Calculated properties

ZnTe (P63/mmc) was studied in PBEsol, where its longitudinal sound velocity vl (polycrystalline) equals 3.394 km s⁻¹, its shear sound speed (polycrystalline) equals 1.338 km s⁻¹ and its Debye temperature from elastic constants equals 159.1 K. As measured, ZnTe (F-43m) has a longitudinal speed of sound of 3.8 km/s (298 K) and a Debye temperature of 223 K.
Na2S2O7 (sodium pyrosulphate) (C2, No. 5) was studied in PBE, where its mass per unit volume equals 2.39 g/cm^3, its E_hull (compound itself excluded from the hull) equals 24 meV/atom and its atomisation energy per atom equals 4.32 eV/atom. In the lab, Na2S2O7 (P-1) shows a density of 2.66 g/cm³ (298 K).
Within HSE06, CsFeO2 (Ima2, No. 46) is found to have a maximum magnetic moment on an individual atom of 3.71 μB, a net magnetization of 0.00 T and a ferromagnetic stabilization energy relative to the lowest competing magnetic order of -343 meV per magnetic atom. Experimentally, CsFeO2 (Pbca) has an ordered moment of 3.9 μB (for Fe, neutron powder diffraction).
perovskite KMgF3 (Pm-3m) was studied in rev-vdW-DF2, where its average volume per atom equals 12.9 Å^3/atom. Measurements on it find a volume of 12.70 Å³/atom (diffraction).